First-principles data

formula	space group	method	result	expt.
Mg4 Y5 Zr1	P4/mmm	DFT (r2SCAN)	shear modulus 26.0 GPa; elastic modulus (E) 65.6 GPa; Poisson's ratio (μ) 0.26; ρ 3.77 g cm⁻³; modulus of hydrostatic compression 45.8 GPa; universal anisotropy 2.8	-
Ga2 Pt3 Y1	P63/mmc	DFT (r2SCAN)	shear modulus 60.1 GPa; elastic modulus (E) 160 GPa; Poisson's ratio (μ) 0.33; ρ 13.1 g cm⁻³; modulus of hydrostatic compression 150 GPa; universal anisotropy 0.11	-
Eu1 In4 Ni1	Cmcm	DFT (r2SCAN)	shear modulus 33.9 GPa; elastic modulus (E) 86 GPa	-
Ga4 Pt1 Ru3	Pmmm	DFT (r2SCAN)	shear modulus 97.7 GPa; elastic modulus (E) 255 GPa; Poisson's ratio (μ) 0.31; ρ 11.8 g cm⁻³; modulus of hydrostatic compression 219 GPa; universal anisotropy 0.05	-
Ho1 Re2	P63/mmc	DFT (r2SCAN)	shear modulus 56.4 GPa; elastic modulus (E) 156 GPa; Poisson's ratio (μ) 0.38; ρ 16.2 g cm⁻³; modulus of hydrostatic compression 219 GPa; universal anisotropy 0.46	-
Sc2Se3	R-3c	DFT (r2SCAN)	shear modulus 33 GPa; elastic modulus (E) 87 GPa	-
Ti2Ge2F15	P3	r2SCAN+U+rVV10	shear modulus 4 GPa; elastic modulus (E) 10 GPa	-
Cu2 La1 O7 Sr2	I4/mmm	DFT (r2SCAN)	shear modulus 80 GPa; elastic modulus (E) 202 GPa	-
C1 I1 Y1	C2/m	r2SCAN+rVV10	shear modulus 16.6 GPa; elastic modulus (E) 42.4 GPa; Poisson's ratio (μ) 0.28; ρ 5.14 g cm⁻³; modulus of hydrostatic compression 29.0 GPa; universal anisotropy 2.1	bulk modulus = 37 GPa (layered monoclinic C2/m, 300 K, neutron powder diffraction under pressure)
B6 Nb3 Ta2	Cmmm	DFT (r2SCAN)	shear modulus 222 GPa; elastic modulus (E) 531 GPa; Poisson's ratio (μ) 0.20; ρ 9.92 g cm⁻³; modulus of hydrostatic compression 291 GPa; universal anisotropy 0.10	-
Sc3 Sn1	P63/mmc	DFT (r2SCAN)	shear modulus 41.9 GPa; elastic modulus (E) 105 GPa; Poisson's ratio (μ) 0.26; ρ 4.62 g cm⁻³; modulus of hydrostatic compression 72.1 GPa; universal anisotropy 0.18	-
Ge3 Hf1 P1 Rh6	P-6m2	DFT (r2SCAN)	shear modulus 79.5 GPa; elastic modulus (E) 213 GPa; Poisson's ratio (μ) 0.34; ρ 10.8 g cm⁻³; modulus of hydrostatic compression 219 GPa	-